formula, source, cell volume
"MnSnF6 (R-3, hexagonal axes, Z = 3, diffraction)", lab-measured, "358.3 Å³, or 14.93 Å³ per atom"
"C (graphite, P63/mmc, 4 atoms per cell, 300 K)", lab-measured, "35.11 Å³, or 8.78 Å³ per atom"
"Nb3In (A15, Pm-3n, Z = 2, high-pressure synthesised)", lab-measured, "149.1 Å³, or 18.64 Å³ per atom"
"LaB5O9 (P21/c, 60 atoms per cell, diffraction)", lab-measured, "593.8 Å³, or 9.90 Å³ per atom"
"YbMn2Ge2 (I4/mmm, 10 atoms per cell, diffraction)", lab-measured, "178.9 Å³, or 17.89 Å³ per atom"
"ZnF2 (tetragonal, P42/mnm, 6 atoms per cell)", lab-measured, "69.3 Å³, or 11.55 Å³ per atom"
"Pd5InAs (tetragonal, P4/mmm, 7 atoms per cell)", lab-measured, "109 Å³, or 15.57 Å³ per atom"
"LuFe2 (Fd-3m, Z = 8)", lab-measured, "375.9 Å³, or 15.66 Å³ per atom"